First-principles data

1. anorpiment (arsenic trisulfide): r2SCAN+rVV10 distance to the convex hull 6 meV atom⁻¹, atomization energy per atom 3.24 eV per atom, ρ 3.31 g/cm^3; vs experimental value: As2S3 (orpiment, P21/c): density = 3.48 g/cm³ (calculated from X-ray cell); As2S3 (phase not stated): cohesive energy = 3.32 eV per atom (heats of formation)
2. C9H14F5PSe (space group P-1): r2SCAN+rVV10 n-type DOS effective mass 9.0 mₑ, effective density of states for electrons at room temperature 6.8e+20 cm^-3, energy distance from the lowest conduction band to the next 0.08 eV, hole mass 3.9 mₑ, hole DOS mass mdh 5.9 mₑ, effective density of states in the valence band at room temperature 3.6e+20 cm^-3
3. AuRb7O2I2 (space group Imm2, No. 44): r2SCAN+rVV10 I 5p orbital occupancy per atom 5.7, band center ε_5p − E_VBM of occupied I states -2.99 eV
4. CuMgSi (space group P4/nmm, No. 129): OFR2 density of electronic states g(E) within roughly 0.2 eV on either side of the Fermi level 0.283 states/eV per atom
5. Sr3TiO5 (space group I4/mcm): r2SCAN volumetric elastic modulus 83 GPa
6. CuZn2Ga6 (space group R3): r2SCAN unscreened Drude plasma frequency ħω_p 7.13 eV, minimum unscreened plasma energy over polarizations 6.98 eV, lowest plasmon energy ħω_pl 13.52 eV, localised surface plasmon Q factor (−ε1/ε2) for 633 nm light 1.8, fraction of incident sunlight absorbed by an opaque specimen 13 %, visible light transmission (VLT) through a 10 nm film 12 %
7. Nb2PdTe6 (space group C2/m): r2SCAN+rVV10 second-order elastic constant C44 17.2 GPa, second-order elastic constant C55 12.1 GPa, second-order elastic constant C66 11.7 GPa, second-order elastic constant C15 5.3 GPa, second-order elastic constant C25 1.2 GPa, second-order elastic constant C35 5.7 GPa
8. Y4O4Se3 (space group Amm2, No. 38): r2SCAN K/G 2.58, vl 5.14 km/s, vt 2.60 km/s, mean acoustic wave velocity 2.91 km/s, Debye temperature TD 331 K, minimum phonon thermal conductivity 0.84 W m-1 K-1
9. Sr6GaN5 (space group P63/mcm), at 600 K: r2SCAN a-axis lattice thermal conductivity 1.6 W m-1 K-1, phonon thermal conductivity along b 1.6 W m-1 K-1, lattice part of the thermal conductivity along c 2.2 W m-1 K-1
10. Fr5BrClI3 (space group P-1), P1 order with 42% unlike pairs: PET-MAD-S 1.6 (machine-learned potential) transverse elastic wave velocity in the polycrystal 0.933 km/s, ΘD (elastic) 81.41 K
11. CrIn3O6 (space group R-3, No. 148): r2SCAN+U K/G 2.48, vl 6.41 km/s, vt 3.28 km/s, mean acoustic wave velocity 3.68 km/s, Debye temperature TD 475 K, minimum phonon thermal conductivity 1.4 W m-1 K-1
12. PtEuH6 (space group R-3m, No. 166): r2SCAN Js 1.02 T, spin polarization at EF 100 %
13. UBa3LiS6 (space group R-3c, No. 167): HSE06 computed VBM–CBM gap 2.70 eV
14. MoGeAs (space group C2/m, No. 12): r2SCAN plasma frequency ωp 1.11 eV, vF,rms 2.72 ×10⁵ m/s, ρ0λ product 119 ×10⁻¹⁶ Ω m², smallest intraband plasma frequency 0.86 eV, ħω_p (max) 1.36 eV, ρ0λ along the best axis 84.0 ×10⁻¹⁶ Ω m²
15. GaHf2As3 (space group P-4m2, No. 115): r2SCAN volume-specific absorption cross-section σ_abs/V of a small sphere in H₂O (400–700 nm) 10 μm²/μm³, volume-specific absorption cross-section σ_abs/V of a small sphere in H₂O (700–1350 nm) 7.7 μm²/μm³
16. InAu2Ba (space group Pnma, No. 62): r2SCAN real part of the dielectric constant at a wavelength of 633 nm -4.5, imaginary part of the dielectric function at 633 nm 14
17. NiLa6Ge2S14 (space group P3, No. 143): r2SCAN √⟨u_c²⟩ of La at 298 K 0.094 Å, u_rms of La perpendicular to c at 298 K 0.086 Å, √⟨u_c²⟩ of Ni at 298 K 0.119 Å, u_rms of Ni perpendicular to c at 298 K 0.098 Å, √⟨u_c²⟩ of Ge at 298 K 0.077 Å, u_rms of Ge perpendicular to c at 298 K 0.091 Å
18. Zn4FeMn (space group P4/mmm, No. 123): r2SCAN net magnetization 1.07 μB/atom
19. Mg2ScPd9 (space group R-3m), at 12 GPa: r2SCAN a 5.047 Å, c 25.79 Å, ρ 9.207 g/cm^3, ⟨dNN⟩ 2.632 Å, minimum first-shell coordination distance d_min of Sc 2.914 Å, longest Sc bond length in the first coordination shell 2.914 Å
20. monoclinic zirconia (space group P2_1/c, No. 14), (V_Zr + Si_Zr) complex: r2SCAN (remark: Si_Zr–v_Zr(-4) may not be converged) metastable E(−3/−4) - E_VBM 0.95 eV
21. CuAsTe (space group C2/c), (001) surface: r2SCAN+rVV10 surface energy σ 0.47 J/m2
22. Mn2Co4GaAl (space group P4/mmm): r2SCAN net magnetization 1.07 μB/atom
23. In4Bi2S9 (space group P-3c1, No. 165), V_Bi: HSE06 E(−1/−3) - E_VBM 0.98 eV, E_CBM - E(−1/−3) 0.97 eV
24. SrCuZnGa (space group R3m): PBEsol ρ(300 K) 26.2 μΩ cm
25. delafossite copper indium oxide, -0.5% strain applied along the [0001] axis: r2SCAN a 3.318 Å, c 17.30 Å, ρ 6.354 g/cm^3, ⟨dNN⟩ 1.919 Å, minimum first-shell coordination distance d_min of In 2.186 Å, longest In bond length in the first coordination shell 2.186 Å; vs experimental value: unstrained CuInO2 (3-layer polytype, R-3m): a = 3.29, c = 17.39 Å (powder)
26. cubic Cs2SnCl6 (110)/cubic InP (110) heterojunction: r2SCAN+rVV10 with HSE06 band edges hole barrier from Cs2SnCl6 into InP -2.46 eV, electron barrier from InP into Cs2SnCl6 0.0752 eV
27. Ba5SnTe6 (space group C2/m): r2SCAN+rVV10 with HSE06 band edges p-type doping limit above the VBM 0.33 eV, n-type Fermi-level limit below the conduction band edge 0.69 eV
28. Ca2NaCs3F9 (space group P-3m1, No. 164): r2SCAN mean net atomic charge of Cs from Bader analysis 0.92 e, mean net atomic charge of Na from Bader analysis 0.90 e, mean net atomic charge of Ca from Bader analysis 1.66 e, mean net atomic charge of F from Bader analysis -0.77 e
29. C4Br6 (space group C2/m, No. 12): HSE06+BSE lowest direct exciton binding energy 1.849 eV, EX (lowest bright state) 3.637 eV, index of refraction at 589 nm (excitons included) 1.907
30. CdMg2S3 (space group Fdd2, No. 43): G0W0 from r2SCAN (with r2SCAN's spin-orbit coupling added) computed Eg^dir (G0W0+SOC) 4.27 eV, computed ΔEg (direct minus fundamental, SOC-corrected G0W0) 0.00 eV
31. ScHf2Mg2 (space group I4/mmm, No. 139): N12-SX density of electronic states g(E) within roughly 0.2 eV on either side of the Fermi level 0.662 states/eV per atom
32. hexagonal NbB2 (10-11) deposited on tetragonal ThOS (001): r2SCAN+rVV10 (remark: this method failed a lab check: work of separation) work of interfacial separation 0.98 J/m2